crystal, symmetry, system, measured, theory, remark, result
CsTlY2S4, P-6m2, -, -, r2SCAN+rVV10, -, cesium electric field gradient (Vzz) -18.9 ×10²¹ V/m²; quadrupole asymmetry parameter for cesium 0.00; absolute value of eQV_zz/h at the cesium nucleus 1.57 MHz; position of the highest-frequency peak in the cesium NQR spectrum 0.336 MHz; thallium electric field gradient (Vzz) -7.99 ×10²¹ V/m²; quadrupole asymmetry parameter for thallium 0.00
VSn2, Fddd, -, -, r2SCAN, -, log-log slope of magnetic moment versus volume 5.09; K 67.5 GPa
Sn4SeS3, Pmn21, -, -, r2SCAN+rVV10, -, in-plane me* 0.77 m_0; conduction-band density-of-states effective mass 0.50 m_0; electron effective density of states (Nc) at room temperature 8.8e+18 cm⁻³; CB1–CB2 separation 0.38 eV; effective mass of a hole (m*h) 0.91 m_0; in-plane mh* 1.1 m_0
AgHgRhF6, P-31c, -, -, r2SCAN, -, shortest Rh–F distance 1.98 angstrom; shortest Hg–F distance 2.34 angstrom; shortest Ag–F distance 2.43 angstrom
Ag2ZnSiO4, I-4, -, -, r2SCAN+SOC, "The undoped crystal's own electrons and holes change the coefficient by 10 μV/K or more up to 10¹⁸ per cm³ at 600 K and up to 10¹⁹ at 900 K, and the second set's often at heavier doping and lower temperature too. Those values, of which some even have their sign reversed, hang on the gap, and on giving electrons and holes the same relaxation time. r2SCAN usually makes a gap too narrow. HSE06 gives these bands a gap of 2.06 eV", undoped electrical conductivity over relaxation time at 600 K 0.0039 ×10¹⁸ per Ω m s; undoped electrical conductivity over relaxation time at 900 K 0.11 ×10¹⁸ per Ω m s
NbV2P, Cmcm, -, -, PBEsol+DMFT, -, largest long-lived d-shell local moment in the paramagnetic state 0.151 μ_B; largest instantaneous d-shell magnetic moment 1.839 μ_B; quasiparticle mass enhancement 1/Z 1.220
Sr4Mg3Pd2, C2/m, -, -, r2SCAN, -, elastic modulus c11 33.7 GPa; elastic modulus c12 24.7 GPa; elastic modulus c13 13.6 GPa; elastic modulus c22 45.9 GPa; elastic modulus c23 19.2 GPa; elastic modulus c33 37.8 GPa
Zr3Pd4As4, Pm, -, -, r2SCAN, -, shortest Pd–As distance 2.47 angstrom; shortest Zr–As distance 2.65 angstrom
Si2BAs, I-42d, interstitial P, -, a hydrogen-like model (on r2SCAN's band mass), a hydrogen-like estimate, acceptor CTL w.r.t. VBM 0.04 eV; ionisation energy of the defect's deepest level with respect to the closer band edge 0.04 eV
CuPd5Se8, F-43m, -, -, r2SCAN, -, partial DOS of Cu 3d states at EF per eV and Cu atom 0.22; partial DOS of Pd 4d states at EF per eV and Pd atom 0.46; partial DOS of Se 4p states at EF per eV and Se atom 0.46
Ta4Co5As5, I-4, -, -, r2SCAN, -, hull distance 0.0 meV per atom; cohesive energy 5.43 eV/atom; crystallographic density Dx 10.43 g/cm³; formation energy with SOC -0.440 eV/atom
SrCd2F6, P-31m, -, -, B3LYP+SOC, -, calculated lowest direct bandgap 6.629 eV
LaCuAl, C2/m, -, -, r2SCAN, -, intraband plasma frequency 3.59 eV; rms electron group velocity at EF 4.02 ×10⁵ m/s; product of electrical resistivity ρ and carrier mean free path λ 16.5 ×10⁻¹⁶ Ω m²; lowest free-carrier plasma energy 3.31 eV; maximum plasma frequency 3.90 eV; product of resistivity and electron mean free path along the most favourable axis 14.2 ×10⁻¹⁶ Ω m²
BaCrO4, I4_1/a, [100] axis strained uniaxially by -0.5%, unstrained BaCrO4 (Pnma): optical gap 2.63 eV (at an unstated temperature), TM, -, calculated electronic band gap 2.56 eV
In2Ga3As3S3, Pmm2, n-type carriers, -, HSE06+SOC, -, max. power factor/τ (T = 300 K) 1.7 ×10¹⁰ W/(m K² s); max. power factor/τ (T = 600 K) 6.7 ×10¹⁰ W/(m K² s); max. power factor/τ (T = 900 K) 16 ×10¹⁰ W/(m K² s)
theta-Al2O3, -, complex formed by a Si-for-Al substitution and a Si-for-Al substitution, -, PBE0, -, (+2/0) charge transition level above the VBM 5.67 eV; (0/-2) charge transition level above the VBM 6.66 eV
AlSiCN, P3m1, -, -, derived from diffusion Monte Carlo on cohesion (with LDA's fixed nodes) and from the RPA on formation and cohesion (on r2SCAN's orbitals), -, cohesive-energy deficit in the random-phase approximation (RPA) 0.27 eV/atom
TlCr4VS8, Cm, -, -, r2SCAN, -, calculated direct gap Eg^dir 0.67 eV; calculated energy gap including spin-orbit interaction 0.65 eV
Sr4Al6O12Se, I-43m, electrons, -, r2SCAN+SOC, -, max. power factor/τ (T = 300 K) 2.7 ×10¹⁰ W/(m K² s); max. power factor/τ (T = 600 K) 7.4 ×10¹⁰ W/(m K² s); max. power factor/τ (T = 900 K) 13 ×10¹⁰ W/(m K² s)
La3YLu2Se3S3, Cm, -, -, optB86b-vdW, -, D(E) averaged from about 0.4 eV below to about 0.4 eV above EF 0.479 states/eV per atom
rock-salt PbTe, Fm-3m, -, -, rev-vdW-DF2, -, net magnetic moment μ 0.00 μB/atom
SrAgAl3, I4mm, -, -, r2SCAN, -, intraband plasma frequency 5.46 eV; rms electron group velocity at EF 8.62 ×10⁵ m/s; product of electrical resistivity ρ and carrier mean free path λ 14.3 ×10⁻¹⁶ Ω m²; lowest free-carrier plasma energy 5.27 eV; maximum plasma frequency 5.55 eV; product of resistivity and electron mean free path along the most favourable axis 13.6 ×10⁻¹⁶ Ω m²
Ca2Ag3AlGe4, P-4m2, -, -, r2SCAN, -, mean atoms-in-molecules (AIM) charge on Ca 1.44 e; mean atoms-in-molecules (AIM) charge on Ag -0.49 e; mean atoms-in-molecules (AIM) charge on Al 1.57 e; mean atoms-in-molecules (AIM) charge on Ge -0.74 e
Sc4CTe2Se, P2/m, -, -, r2SCAN, -, shortest Sc–C distance 2.30 angstrom; shortest Sc–Se distance 2.69 angstrom; shortest Sc–Te distance 2.86 angstrom